Calculated properties

Calculations on ReO2F [P4/mmm, tetragonal] with r2SCAN+rVV10 yield a calculated density of 7.05 g/cm3, a formation energy ΔEcp relative to the most competing phases of 100 meV atom⁻¹, a cohesive energy of 5.48 eV/atom and a DOS at the Fermi level of 0.29 per eV per atom.
With GGA-PBE, we obtain for YAlF6 [Fm-3m] a calculated density of 2.96 g/cm3, a formation energy ΔEcp relative to the most competing phases of -17 meV atom⁻¹ and a cohesive energy of 5.66 eV/atom.
With r²SCAN, we obtain for Mn3GaN3 [Cm, monoclinic] a calculated density of 5.69 g/cm3, a formation energy ΔEcp relative to the most competing phases of 171 meV atom⁻¹, a cohesive energy of 4.27 eV/atom and a DOS at the Fermi level of 0.20 per eV per atom.
Calculations on Cs2PoCl6 [Fm-3m] with r2SCAN+rVV10 yield a calculated density of 3.99 g/cm3, a formation energy ΔEcp relative to the most competing phases of -89 meV atom⁻¹ and a cohesive energy of 3.02 eV/atom. In the lab, it shows a density of 3.82 g/cm³ (face-centered cubic).
Calculations on Cs3VBr2Cl3 [Cmcm, orthorhombic] with r2SCAN+U yield a calculated density of 3.75 g/cm3 and a formation energy ΔEcp relative to the most competing phases of 46 meV atom⁻¹.
Calculations on Eu3SbN [Pm-3m, cubic] with r²SCAN yield a calculated density of 7.79 g/cm3, a cohesive energy of 4.01 eV/atom and a DOS at the Fermi level of 0.60 per eV per atom.
With r²SCAN, we obtain for Rb3BiS4 [R3c] a calculated density of 3.68 g/cm3 and a cohesive energy of 2.97 eV/atom.
With r²SCAN, we obtain for LuZrF7 [P-421m] a calculated density of 4.89 g/cm3, a formation energy ΔEcp relative to the most competing phases of 53 meV atom⁻¹ and a cohesive energy of 5.94 eV/atom.
Calculations on cubic perovskite KTO with r2SCAN+rVV10 yield a calculated density of 7.05 g/cm3, a formation energy ΔEcp relative to the most competing phases of -96 meV atom⁻¹ and a cohesive energy of 6.55 eV/atom. Experiment gives it a density of 7.013 g/cm³ (perovskite type, X-ray cell volume).
Calculations on La4BiO4Br [C2/c, monoclinic] with r²SCAN yield a calculated density of 6.72 g/cm3 and a cohesive energy of 6.12 eV/atom.
With GGA-PBE, we obtain for URhSb [F-43m] a calculated density of 10.89 g/cm3, a formation energy ΔEcp relative to the most competing phases of 10 meV atom⁻¹, a cohesive energy of 5.40 eV/atom and a DOS at the Fermi level of 2.94 per eV per atom.
With r2SCAN+rVV10, we obtain for AgIn2AsSe2 [R3m] a calculated density of 6.05 g/cm3, a formation energy ΔEcp relative to the most competing phases of 122 meV atom⁻¹, a cohesive energy of 3.15 eV/atom and a DOS at the Fermi level of 0.04 per eV per atom.
Calculations on cinnabar mercury telluride with r2SCAN+D4 yield a calculated density of 8.66 g/cm3 and a formation energy ΔEcp relative to the most competing phases of 23 meV atom⁻¹. When HgTe (zincblende, F-43m) is measured, the density is 8.07 g/cm³.
Calculations on Mg7Bi5 [R3m, rhombohedral] with r2SCAN+rVV10 yield a calculated density of 5.79 g/cm3, a formation energy ΔEcp relative to the most competing phases of 62 meV atom⁻¹, a cohesive energy of 2.36 eV/atom and a DOS at the Fermi level of 0.30 per eV per atom.
Calculations on Nb2CAs MAX phase with GGA-PBEsol yield a calculated density of 8.070 g/cm3, a mean distance to the closest neighbouring atom of 2.323 angstrom, a unit-cell edge length a of 3.302 angstrom, a c lattice constant of 11.89 angstrom and a mean distance d_avg of the 12 nearest atoms from the As site of 2.979 angstrom. As measured, it has a density of 8.025 g/cm³ (theoretical density from lattice parameters) and a = 3.31, c = 11.9 Å (MAX phase).
With r2SCAN+rVV10, we obtain for CrO3 [P-1] a calculated density of 3.39 g/cm3 and a cohesive energy of 4.65 eV/atom. Experiment gives CrO3 (Ama2) a cohesive energy of 1733.6 kJ/mol (298.15 K, atomisation enthalpy at 298 K). Experiment gives CrO3 (orthorhombic, Ama2) a density of 2.82 g/cm³ (X-ray).
With r2SCAN+rVV10, we obtain for TlScSe2 [R-3m, rhombohedral] a calculated density of 6.59 g/cm3, a formation energy ΔEcp relative to the most competing phases of -45 meV atom⁻¹ and a cohesive energy of 4.45 eV/atom.
With r²SCAN, we obtain for BeF2 (beryllium fluoride) [I-42d, tetragonal] a calculated density of 2.08 g/cm3, a formation energy ΔEcp relative to the most competing phases of 7 meV atom⁻¹ and a cohesive energy of 5.35 eV/atom. As measured, BeF2 (amorphous) has a density of 1.986 g/cm³ (298 K). As measured, BeF2 (phase not stated) has a cohesive energy of 5.195 eV per atom.
Calculations on Sr2Pb [Pnma] with r²SCAN yield a calculated density of 5.41 g/cm3, a formation energy ΔEcp relative to the most competing phases of -77 meV atom⁻¹ and a cohesive energy of 2.85 eV/atom.
With r2SCAN+U, we obtain for Cs2AgNiF6 [C2/m, monoclinic] a calculated density of 5.26 g/cm3 and a formation energy ΔEcp relative to the most competing phases of 26 meV atom⁻¹.
Calculations on LiMoO3 [R3c, rhombohedral] with r²SCAN yield a calculated density of 4.90 g/cm3, a cohesive energy of 5.34 eV/atom and a DOS at the Fermi level of 0.288 per eV per atom.
Calculations on Ti(SO3)(SO4) [P3, trigonal] with r²SCAN yield a calculated density of 2.69 g/cm3 and a cohesive energy of 4.92 eV/atom.
Calculations on TlAsCl4 [P-1, triclinic] with r2SCAN+rVV10 yield a calculated density of 4.09 g/cm3, a formation energy ΔEcp relative to the most competing phases of 39 meV atom⁻¹ and a cohesive energy of 2.75 eV/atom.
With r²SCAN, we obtain for ordered KGa0.5Al0.5Te2 [I-4, tetragonal] a calculated density of 3.91 g/cm3, a formation energy ΔEcp relative to the most competing phases of 37 meV atom⁻¹ and a cohesive energy of 3.02 eV/atom.
Calculations on SrAg2Sn2 [I4/mmm, tetragonal] with GGA-PBEsol yield a calculated density of 7.229 g/cm3, a mean distance to the closest neighbouring atom of 2.914 angstrom, a unit-cell edge length a of 4.654 angstrom, a c lattice constant of 11.47 angstrom and a mean distance d_avg of the 5 nearest atoms from the Sn site of 2.761 angstrom. In experiments on it, a = 4.67, c = 11.73 Å (single crystal, single-crystal X-ray diffraction).
Calculations on monoclinic TlGaSe2 [C2/c] with r²SCAN yield a calculated density of 6.27 g/cm3, a formation energy ΔEcp relative to the most competing phases of -85 meV atom⁻¹ and a cohesive energy of 3.19 eV/atom. In experiments on it, the density is 6.4 g/cm³.
With r2SCAN+rVV10, we obtain for CsLu5Se8 [C2/m, monoclinic] a calculated density of 6.89 g/cm3, a formation energy ΔEcp relative to the most competing phases of 4 meV atom⁻¹ and a cohesive energy of 5.31 eV/atom.
With r2SCAN+U, we obtain for La2CoCrO6 [R-3] a calculated density of 7.04 g/cm3 and a formation energy ΔEcp relative to the most competing phases of 0 meV atom⁻¹.
With r²SCAN, we obtain for ScPt2Si2 [Pbcm, orthorhombic] a calculated density of 10.55 g/cm3, a formation energy ΔEcp relative to the most competing phases of 67 meV atom⁻¹, a cohesive energy of 5.93 eV/atom and a DOS at the Fermi level of 0.27 per eV per atom.
With r²SCAN, we obtain for Li2PtF6 (lithium hexafluoroplatinate(IV)) [P42/mnm, tetragonal] a calculated density of 5.50 g/cm3 and a cohesive energy of 3.92 eV/atom. As measured, Li2PtF6 (Na2SnF6 type, P21/c) has a density of 5.33 g/cm³ (direct density measurement).
With r2SCAN+rVV10, we obtain for Ca3BiS3Br3 [R-3m, rhombohedral] a calculated density of 4.01 g/cm3, a formation energy ΔEcp relative to the most competing phases of 15 meV atom⁻¹ and a cohesive energy of 4.16 eV/atom.
With r²SCAN, we obtain for Zr2CoAuSn2 [I-42d, tetragonal] a calculated density of 9.03 g/cm3 and a cohesive energy of 4.96 eV/atom.